Calculated properties

PtNi$_3$Al$_4$ (I4/mmm, #139) | HSEsol | D(E) averaged from about 0.4 eV below to about 0.4 eV above E$_F$ 0.297 states/eV per atom
WS$_3$ (tungsten trisulfide) (P-1, #2) | r²SCAN+D3(BJ) | D(E) averaged from about 0.4 eV below to about 0.4 eV above E$_F$ 0.220 states/eV per atom
Mg₂Hg₄TeSSe₄ (C2/m) | HSE06 hybrid DFT | D(E) averaged from about 0.4 eV below to about 0.4 eV above E$_F$ 0.243 states/eV per atom
Mg$_2$Pt$_2$AlGa (P-6m2, #187), (1+1) SL | DFT (PBEsol) | D(E) averaged from about 0.4 eV below to about 0.4 eV above E$_F$ 0.304 states/eV per atom
Hf$_2$ZrIr$_9$ (P4/mmm, #123), Pd incorporated on the Ir sublattice (site 3 of 4), with 11.1% palladium | MS-PBEl | D(E) averaged from about 0.4 eV below to about 0.4 eV above E$_F$ 0.683 states/eV per atom
CaCo$_5$ (P6/mmm, #191), La incorporated on the Ca sublattice, substitution level 1/6 | r2SCAN meta-GGA | D(E) averaged from about 0.4 eV below to about 0.4 eV above E$_F$ 0.782 states/eV per atom | spin polarization around the Fermi energy -69.10 % | largest single-site spin moment (m$_{max}$) 1.929 μ_B
Co$_6$NiTa$_2$V$_2$ (P3m1, #156), under biaxial strain of -4.5% in the (0001) plane | r2SCAN meta-GGA | D(E) averaged from about 0.4 eV below to about 0.4 eV above E$_F$ 0.748 states/eV per atom | strain energy E$_s$ 80.08 meV per atom | half-trace of the in-plane stress tensor (compression negative) -23.98 GPa
TaW2S6 (Cm), neutral S vacancy (site 4 of 6), 27-atom cell | optB88-vdW | D(E) averaged from about 0.4 eV below to about 0.4 eV above E$_F$ 0.369 states/eV per atom
Co$_6$BSnPb (F-43m, #216) | mTASK | D(E) averaged from about 0.4 eV below to about 0.4 eV above E$_F$ 0.561 states/eV per atom | spin polarization around the Fermi energy -57.67 % | largest single-site spin moment (m$_{max}$) 1.642 μ_B
TiMo3 (Immm) | r2SCAN meta-GGA | D(E) averaged from about 0.4 eV below to about 0.4 eV above E$_F$ 0.663 states/eV per atom
Mg$_3$HfIn$_4$ (C2/m, #12), Sn incorporated on the In sublattice, substitution level 1/16 | HSE06 hybrid DFT | D(E) averaged from about 0.4 eV below to about 0.4 eV above E$_F$ 0.401 states/eV per atom
Nb$_3$In (Pm-3n, #223), Li incorporated on the In sublattice, substitution level 1/8 | DFT (PBEsol) | D(E) averaged from about 0.4 eV below to about 0.4 eV above E$_F$ 1.309 states/eV per atom
SmCoGa$_5$ (P4/mmm, #123) | HSE06 hybrid DFT (remark: not the ground state) | D(E) averaged from about 0.4 eV below to about 0.4 eV above E$_F$ 0.307 states/eV per atom | spin polarization around the Fermi energy 22.28 % | largest single-site spin moment (m$_{max}$) 5.164 μ_B
monoclinic barium iridate (C2/m, #12), Sb incorporated on the Ir sublattice (site 3 of 4), substitution level 1/6 | r2SCAN meta-GGA | D(E) averaged from about 0.4 eV below to about 0.4 eV above E$_F$ 0.249 states/eV per atom | net magnetic moment of the simulation cell (spin only) 1.998 μ_B | largest single-site spin moment (m$_{max}$) 0.615 μ_B
Y$_3$TaCo$_8$ (R3m, #160) | optB88-vdW | D(E) averaged from about 0.4 eV below to about 0.4 eV above E$_F$ 1.345 states/eV per atom | largest single-site spin moment (m$_{max}$) 0.000 μ_B
WAs$_2$ (tungsten diarsenide) (C2/m, #12), Pt incorporated on the W sublattice, with 5% platinum | rev-vdW-DF2 | D(E) averaged from about 0.4 eV below to about 0.4 eV above E$_F$ 0.410 states/eV per atom
TiRh$_4$ZnCdAl (P4/mmm, #123), (1+1) SL | LAK | D(E) averaged from about 0.4 eV below to about 0.4 eV above E$_F$ 0.244 states/eV per atom
Pt$_2$In (P-1, #2) | HSEsol | D(E) averaged from about 0.4 eV below to about 0.4 eV above E$_F$ 0.278 states/eV per atom
CuCr$_2$S$_4$ (copper thiochromite) (I4$_1$/amd, #141), under biaxial strain of -2% in the (001) plane | optB88-vdW | D(E) averaged from about 0.4 eV below to about 0.4 eV above E$_F$ 0.406 states/eV per atom | spin polarization around the Fermi energy 79.50 % | largest single-site spin moment (m$_{max}$) 2.705 μ_B
BaSrCdLaTe$_4$ (P2/m, #10) | WC (remark: doubtful: the average over energy may be far from the value at the Fermi level itself, and can even change the other way) | D(E) averaged from about 0.4 eV below to about 0.4 eV above E$_F$ 0.431 states/eV per atom
Na$_2$TiCrSe$_4$ (P2/m, #10) | MN15-L | D(E) averaged from about 0.4 eV below to about 0.4 eV above E$_F$ 0.312 states/eV per atom | spin polarization around the Fermi energy 100 % | largest single-site spin moment (m$_{max}$) 3.642 μ_B
Zr2MnZn3 (R-3m) | r2SCAN meta-GGA | D(E) averaged from about 0.4 eV below to about 0.4 eV above E$_F$ 0.647 states/eV per atom | largest single-site spin moment (m$_{max}$) 3.389 μ_B
Mn$_6$Se$_4$TeS (Cm, #8) | DFT (PBEsol) | D(E) averaged from about 0.4 eV below to about 0.4 eV above E$_F$ 0.530 states/eV per atom | spin polarization around the Fermi energy -39.62 % | largest single-site spin moment (m$_{max}$) 4.086 μ_B
Fe$_2$B (diiron boride) (I4/mcm, #140), parallel spin alignment | r2SCAN meta-GGA | D(E) averaged from about 0.4 eV below to about 0.4 eV above E$_F$ 0.468 states/eV per atom | spin polarization around the Fermi energy -42.33 % | largest single-site spin moment (m$_{max}$) 2.451 μ_B; vs lab value: Fe2B (tetragonal CuAl2-type, I4/mcm): ordered moment 1.9 μB (for Fe)
Ca$_3$PtZn$_8$ (R-3m, #166), Ag incorporated on the Zn sublattice (6-fold site), substitution level 1/32 | DFT (PBEsol) | D(E) averaged from about 0.4 eV below to about 0.4 eV above E$_F$ 0.432 states/eV per atom
ordered Zr$_{0.5}$Ti$_{0.5}$Mn$_2$ (F-43m, #216) | PBEsol+SOC | D(E) averaged from about 0.4 eV below to about 0.4 eV above E$_F$ 1.257 states/eV per atom | largest single-site spin moment (m$_{max}$) 0.693 μ_B | magnitude of the largest atomic orbital magnetic moment 0.007 μ_B
Mg$_4$Pd$_3$Cu (Cmcm, #63) | DFT-LDA | D(E) averaged from about 0.4 eV below to about 0.4 eV above E$_F$ 0.349 states/eV per atom
Nb$_5$Ge$_2$Sb (Fmmm, #69), Cd incorporated on the Sb sublattice, substitution level 1/4 | r2SCAN meta-GGA | D(E) averaged from about 0.4 eV below to about 0.4 eV above E$_F$ 0.463 states/eV per atom
YCu$_2$O$_4$ (C2/c, #15) | DFT (PBEsol) (remark: doubtful: it relaxed to a cell whose proportions differ from the given one's by over 8%) | D(E) averaged from about 0.4 eV below to about 0.4 eV above E$_F$ 0.391 states/eV per atom | spin polarization around the Fermi energy 24.93 % | largest single-site spin moment (m$_{max}$) 0.246 μ_B
Mg$_2$TiRh$_4$In (P4/mmm, #123) | r²SCAN+D3(BJ) | D(E) averaged from about 0.4 eV below to about 0.4 eV above E$_F$ 0.258 states/eV per atom
CuAl2-type iron digermanide | r²SCAN+rVV10 | D(E) averaged from about 0.4 eV below to about 0.4 eV above E$_F$ 0.403 states/eV per atom | spin polarization around the Fermi energy -5.54 % | largest single-site spin moment (m$_{max}$) 1.845 μ_B; vs lab value: ordered moment 1.2 μB (tetragonal Al2Cu type, for Fe)
Ta7Nb7V7C13P (R3) | revTPSS | D(E) averaged from about 0.4 eV below to about 0.4 eV above E$_F$ 0.478 states/eV per atom